{"compound": "hexagonal As1 K4 Na2 Sb1", "space_group": "P-6m2, no. 187", "method": "r2SCAN+rVV10", "vib. entropy (50 K) [J/(mol K)]": 56.8, "vib. entropy (100 K) [J/(mol K)]": 150.4, "vib. entropy (200 K) [J/(mol K)]": 273.6, "vib. entropy (298 K) [J/(mol K)]": 350.4, "vib. entropy (600 K) [J/(mol K)]": 488.0, "vib. entropy (1000 K) [J/(mol K)]": 589.6}
{"compound": "rhombohedral As1 S1 Sn2", "space_group": "R-3m, no. 166", "method": "DFT (r2SCAN)", "E above hull [meV/atom]": 106, "crystal binding energy relative to isolated atoms [eV atom⁻¹]": 3.26, "electronic density of states at the Fermi level N(EF) [per eV per atom]": 0.49, "bare electronic specific heat coefficient γ [mJ/(mol K²)]": 4.64, "ρ_calc [g cm⁻³]": 5.99, "heat of formation with spin-orbit effects included [eV atom⁻¹]": -0.168}
{"compound": "rhombohedral Ga1 P1 Si1", "space_group": "R3m, no. 160", "method": "DFT (r2SCAN)", "frequency of the lowest Γ-point optical mode (negative values denote imaginary frequencies) [cm⁻¹]": 74.21, "mean linear expansion coefficient α at 300 K [ppm/K]": 4.641, "CTE perpendicular to c at 300 K [ppm/K]": 4.664, "αc at 300 K [ppm/K]": 4.595, "overall Grueneisen parameter (T = 300 K)": 0.721, "isobaric heat capacity at 300 K [J/(mol K)]": 63.33}
{"compound": "hexagonal intermetallic Ti2PtAl3", "space_group": "P6_3/mmc, no. 194", "method": "PBEsol+DMFT", "electronic specific-heat coefficient γ [mJ/(mol K²)]": 22.416}
{"compound": "tetragonal MgMn2RuC (magnesium manganese ruthenium carbide)", "space_group": "P4/mmm, no. 123", "method": "DFT (r2SCAN)", "E above hull [meV/atom]": 0.0, "crystal binding energy relative to isolated atoms [eV atom⁻¹]": 4.53, "electronic density of states at the Fermi level N(EF) [per eV per atom]": 0.31, "bare electronic specific heat coefficient γ [mJ/(mol K²)]": 3.70, "ρ_calc [g cm⁻³]": 6.24}
{"compound": "hexagonal Ru6PdP4 (ruthenium palladium phosphide)", "space_group": "P-6m2, no. 187", "method": "DFT (r2SCAN)", "E above hull [meV/atom]": 91, "crystal binding energy relative to isolated atoms [eV atom⁻¹]": 5.49, "electronic density of states at the Fermi level N(EF) [per eV per atom]": 0.65, "bare electronic specific heat coefficient γ [mJ/(mol K²)]": 16.7, "ρ_calc [g cm⁻³]": 9.40}
{"compound": "BaI2", "space_group": "P-62m", "lab value": "BaI2 (Pnma): heat capacity 77.49 J/(mol K) (298 K, low-temperature calorimetry)", "method": "r2SCAN+rVV10", "Cv(50 K) [J/(mol K)]": 53.4, "Cv(100 K) [J/(mol K)]": 68.1, "Cv(200 K) [J/(mol K)]": 73.2, "Cv(298 K) [J/(mol K)]": 74.1, "Cv(600 K) [J/(mol K)]": 74.7, "Cv(1000 K) [J/(mol K)]": 74.7}
{"compound": "tetragonal intermetallic AgAu2Bi", "space_group": "P4/mmm, no. 123", "method": "DFT (r2SCAN)", "E above hull [meV/atom]": 116, "crystal binding energy relative to isolated atoms [eV atom⁻¹]": 2.93, "electronic density of states at the Fermi level N(EF) [per eV per atom]": 0.36, "bare electronic specific heat coefficient γ [mJ/(mol K²)]": 3.44, "ρ_calc [g cm⁻³]": 14.35, "heat of formation with spin-orbit effects included [eV atom⁻¹]": 0.110}